Q: What does r2SCAN+rVV10 give for Ba2Zn4Mn2As2Te5 in I-4m2?
A: The largest atomic moment is 4.27 μB, the magnetisation is 0.00 T and the lead of parallel spins over the best other order is -92 meV per magnetic atom.

Q: What does r2SCAN+rVV10 give for VS3 in P21/m?
A: The volume is 17.8 Å³ per atom.

Q: What does r2SCAN+rVV10 give for Ba₃InO in Pm-3m?
A: The shear modulus is 17.4 GPa, the Young's modulus is 45.1 GPa, the Poisson ratio is 0.29, the density is 5.49 g/cm³, the hydrostatic bulk modulus is 36.2 GPa and the universal anisotropy index is 0.38.

Q: What does r2SCAN+rVV10 shifted to the HSE06 gap give for Cs₂KYCl₆ in P2₁/c?
A: The refractive index at long wavelengths is 1.63, the electronic permittivity is 2.65, the refractive index at 589 nm is 1.65, the birefringence at long wavelengths is 0.003, the birefringence at 589 nm is 0.003 and the Abbe number is 46.

Q: What does PBEsol give for CaAs2 in P21/m?
A: The volume is 22.0 Å³ per atom.

Task: estimate the r2SCAN+rVV10 result for Sr₃Au in Cmcm.
Answer: calculated band gap with spin-orbit coupling 0.00 eV

Q: What does r2SCAN+U give for NaCrVCl₆ in P-31c?
A: The energy above hull is 0.0 meV/atom and the density is 2.71 g/cm³.

Task: estimate the r2SCAN result for La₃Ir₂ in R-3c.
Answer: mean Bader basin volume (La) 26.9 Å³ and mean Bader basin volume (Ir) 34.6 Å³

Q: What does r2SCAN give for NiIr₂ in Cm?
A: The sizes of spin moments (with spin-orbit coupling, Ni) is 0.85 μB and the net spin moment (with spin-orbit coupling) is 1.38 μB per formula unit.

Q: What does r2SCAN give for Ti₂Cu₃ in C2/m?
A: The volume is 13.6 Å³ per atom.
In the lab, Ti2Cu3 (I4/mmm) shows a volume of 13.77 Å³/atom (diffraction).

Q: What does r2SCAN give for ZrTa₅Nb₄ in P4/mmm?
A: The plasma frequency is 6.24 eV, the rms Fermi velocity is 4.65 ×10⁵ m/s, the resistivity times mean free path is 6.21 ×10⁻¹⁶ Ω m², the lowest plasma frequency is 4.21 eV, the highest plasma frequency is 7.04 eV and the resistivity times mean free path along best axis is 4.84 ×10⁻¹⁶ Ω m².

Q: What does r2SCAN with HSE06 band edges give for Li on Ca's site in Ca6HfO8 in Fm-3m (remark: further charges may be stable)?
A: The transition level above valence band (0/-1) is 1.15 eV and the transition level below conduction band (0/-1) is 4.70 eV.

Q: What does HSE06 give for Ag₂CdGeS₂Se₂ in Fmm2 (keeping the Ag₂CdSnS₂Se₂ lattice)?
A: The calculated smallest direct gap is 1.036 eV.

Q: What does r2SCAN+U give for SrNi₃(CO₃)₄ in R32 (absolute temperature 600 K)?
A: The lattice thermal conductivity (a) is 1.5 W/(m K), the lattice thermal conductivity (b) is 1.5 W/(m K) and the lattice thermal conductivity (c) is 1.5 W/(m K).

Task: estimate the r2SCAN result for Sc₅HfC₄ in C2/m.
Answer: net magnetic moment 0.11 μB per atom

Task: estimate the r2SCAN result for a dilute solid solution of tellurium in body-centered cubic niobium metal (remark: it replaces Nb).
Answer: heat of solution from its element -0.69 eV, heat of solution at saturation 0.34 eV, change of volume 2.5 Å³ per solute atom and strongest binding with a neighbouring vacancy 0.69 eV